Computed values

Compound	Symmetry	Functional	Cell volume per atom [Å³/atom]	experiment
orthorhombic CaAlO$_4$B	No. 37	DFT (r2SCAN)	12.9	volume = 12.89 Å³/atom (diffraction)